First-principles data

| crystal | space group | case | theory | result | expt. |
|---|---|---|---|---|---|
| Pd₂Mg₄GeSi | P6̄m2, hexagonal | - | DFT (r2SCAN) | interband ε2 averaged over 800–2500 nm 15 | - |
| C₃₀H₂₆MnN₄O₄S₂ | P1̄, triclinic | - | r²SCAN + spin-orbit coupling | magnetocrystalline anisotropy energy 0.019 meV per magnetic atom; spin magnetization μ₀M 0.09 T | - |
| AuPt₈Ba₃ | R3m, rhombohedral | - | DFT (r2SCAN) | atomic volume 20.2 A^3/atom | - |
| (Sr₀.₂₅Ca₀.₇₅)₂CuO₃ | Immm, orthorhombic | randomly substituted solid solution | hybrid DFT (HSE06) | calculated band gap Eg 3.24 eV | - |
| Pd₃Hf | Pm3̄m, cubic | - | optPBE-vdW | atomic volume 16.2 A^3/atom | Pd3Hf (P63/mmc): volume 15.57 Å³/atom (diffraction) |
| CrCd₂NaF₈ | Cmmm, orthorhombic | - | r²SCAN+U | me* (DOS) 1.1 m_e; NC (300 K) 2.9e+19 cm^-3; separation between the lowest conduction band and the next one of the same spin 0.72 eV; spin splitting between the conduction band edges 0.31 eV; mh 27 m_e; hole DOS mass mdh 17 m_e | - |
| In₂Eu₂Ca₂N | I4₁/amd, tetragonal | (105) face | DFT (r2SCAN) | surface energy γ 0.80 J/m2 | - |
| Ta₂O₅ | Cmmm, orthorhombic | (100) in-plane biaxial strain of +3.6% | DFT (PBEsol) | lowest zone-center optical phonon frequency (negative if imaginary) -281.8 1/cm | - |